First-principles data

At the r2SCAN+rVV10 level, Pm-3m SrZrO3(100) on Fm-3m MgO(100) shows a work of separation of 1.98 J/m², a shortest distance across of 2.19 Å and an interface dipole of -0.440 eV.
According to HSE06+D3(BJ), SnSTe (No. 186) (+2% uniaxial strain along [1-100]) has a lowest optical phonon at the zone centre (negative if imaginary) of 31.22 cm⁻¹.
According to r2SCANh, Sr8Pt8Te8SO47 (No. 1) has a net magnetic moment of 0.00 μB/atom.
At the DFT-r2SCAN level, MgZn4S5 (P3m1) (at 300 K) shows a lattice thermal conductivity of 20 W/(m K), an isotopically pure lattice thermal conductivity of 21 W/(m K), a lattice thermal conductivity in 100 nm grains of 7.3 W/(m K), a lattice thermal diffusivity of 11 mm²/s, an isochoric heat capacity of 1.84 MJ/(m³ K) and a heat capacity weighted anharmonic linewidth percent of frequency of 1.7.
At the DFT-PBEsol level, intermetallic Ca8Co (No. 225) shows a volume of 36.3 Å³/atom.
According to DFT-r2SCAN, intermetallic Cr5Ir (No. 123) has an electrons per atom (filled shells, Cr 3d) of 5.0, a band centre from the Fermi level (filled shells, Cr 3d) of -2.63 eV, an electrons per atom (filled shells, Ir 5d) of 8.0 and a band centre from the Fermi level (filled shells, Ir 5d) of -3.49 eV.
At the DFT-r2SCAN level, Li7Nb9O18 (P63/mmc) shows a bulk modulus of 145 GPa.
According to r2SCAN+rVV10, intermetallic LuVBi2 (No. 139) has a net magnetic moment of 0.00 μB/atom.
At the r2SCAN with HSE06 band edges level, Cd_{i} in CdSnF6 (cadmium tin fluoride) (No. 148) (in the growth that favours it most) (remark: further charges may be stable) shows a formation energy with Fermi level in mid gap of -1.60 eV.
At the DFT-r2SCAN level, intermetallic ScCu4ZnAl2 (No. 166) shows a formation energy of -0.24 eV/atom.
According to DFT-HSE06, Ni on Ti's site in SrTiO3 (Imma) (remark: further charges may be stable; By its imaginary polar vibration the perfect crystal would distort at 0 K, and these numbers are for the undistorted form) has a transition level above valence band (0/-2) of 0.85 eV and a transition level below conduction band (0/-2) of 2.53 eV.
At the DFT-r2SCAN level, a (310)-oriented A15 V3Ge surface shows a surface energy of 2.36 J/m2.
At the DFT-r2SCAN level, Sr2PtRuO6 (C2/m) shows a mean Bader basin volume (Sr) of 15.3 Å³, a mean Bader basin volume (Pt) of 12.7 Å³, a mean Bader basin volume (Ru) of 10.4 Å³ and a mean Bader basin volume (O) of 11.7 Å³.
At the DFT-r2SCAN level, Y2ScAuN (yttrium scandium gold nitride) (No. 123) shows an absorption of a small sphere in water (400 to 700 nm) of 18 μm²/μm³ and an absorption of a small sphere in water (700 to 1350 nm) of 7.9 μm²/μm³.
At the r2SCAN+rVV10 level, NH3SO3 (No. 61) shows a field gradient Vzz (N) of 1.76 ×10²¹ V/m², a field gradient's asymmetry (N) of 0.11, a quadrupole coupling size (N) of 0.871 MHz, a highest NQR line (N) of 0.676 MHz, a field gradient Vzz (S) of 7.53 ×10²¹ V/m² and a field gradient's asymmetry (S) of 0.08.
According to DFT-r2SCAN, Tl2TcF7 (thallium technetium fluoride) (No. 15) has a net magnetic moment of 0.00 μB/atom.
According to DFT-r2SCAN, intermetallic Ca2Ru5Ga9 (No. 139) has a calculated band gap of 0.00 eV.
At the DFT-HSE06 level, Na6SbF12 (No. 148) shows a calculated band gap of 0.00 eV.
At the HSE06+D3 level, OI-TiO2 (Pbca) shows a volume of 8.9 Å³/atom. Experiment gives TiO2 (P42/mnm) a volume of 10.39 Å³/atom (diffraction).
At the r2SCAN+rVV10 level, IrIn6Sb2 (iridium indium antimonide) (No. 189) shows an electrons per atom (filled shells, Ir 5d) of 8.2, a band centre from the Fermi level (filled shells, Ir 5d) of -2.75 eV, an electrons per atom (filled shells, In 5s) of 1.3, a band centre from the Fermi level (filled shells, In 5s) of -5.00 eV, an electrons per atom (filled shells, In 5p) of 1.7 and an electrons per atom (filled shells, Sb 5s) of 1.6.
According to r2SCAN+U, Ca3Mn2O7 (Cmc21) has a rms displacement at 298 K (Ca, a) of 0.070 Å, a rms displacement at 298 K (Ca, b) of 0.084 Å, a rms displacement at 298 K (Ca, c) of 0.086 Å, a rms displacement at 298 K (Mn, a) of 0.056 Å, a rms displacement at 298 K (Mn, b) of 0.052 Å and a rms displacement at 298 K (Mn, c) of 0.052 Å.
According to DFT-r2SCAN, the (100) surface of Pd3In7 (Im-3m) (ending in Pd4In4 over Pd) has a work function of 4.25 eV.
According to DFT-HSE06, BeZn3TeS3 (No. 160) (Cm order with 50% unlike pairs) (remark: doubtful: it includes the strain energy of another functional's geometry) has an energy relative to the R3m order of 0.409 meV/atom.
According to DFT-r2SCAN, intermetallic PdCu2Al4 (No. 139) has a states at the Fermi level per eV per atom of its element (Pd 4d) of 0.11, a states at the Fermi level per eV per atom of its element (Cu 3d) of 0.054 and a states at the Fermi level per eV per atom of its element (Al 3p) of 0.21.
At the DFT-r2SCAN level, ZrSi2 (Cmcm) (at 5 GPa) shows a volume of 16.1 Å³/atom. Measurements on ZrSi2 (Cmcm) at ambient pressure find a volume of 16.71 Å³/atom (diffraction).
According to PBEsol+DMFT, L12 PtNi3 (No. 221) (-1% biaxial strain in the (110) plane) has a largest lasting moment of a d shell in the paramagnet of 0.318 μB, a largest instantaneous moment of a d shell of 1.055 μB and a mass enhancement of the quasiparticles of 1.972.
According to r2SCAN with HSE06 band edges, Cl_{O} in Na5Nd4Si4O16F (No. 82) (site 8g at 0.11 0.38 0.03) has an emission width at 300 K (hole capture at charge -1) of 0.82 eV.
At the r2SCAN+rVV10 level, Pd3P2S8 (P-3m1) (at 300 K) shows a cubic forces at classical thermal displacements percent of harmonic of 18, a four phonon percent of heat carrying phonons scattering of 8 and a tunnelling percent of conductivity of 3.
According to r2SCAN shifted to the HSE06 gap, CsRb2PdF5 (cesium rubidium palladium fluoride) (No. 127) has a refractive index at 589 nm (across c) of 1.55 and a refractive index at 589 nm (along c) of 1.57.
At the DFT-r2SCAN level, ThCr2Si2-type LaCo2Si2 (I4/mmm) shows a formation energy of -0.65 eV/atom.
At the DFT-r2SCAN level, a self-trapped electron in fergusonite LaNbO4 shows a trapping energy of 0.70 eV, a level below conduction band of 1.70 eV, a distortion energy of 1.00 eV and a hopping barrier of 0.23 eV.
At the DFT-HSE06 level, HfW2O8 (hafnium tungsten oxide) (No. 15) shows a volume of 16.0 Å³/atom.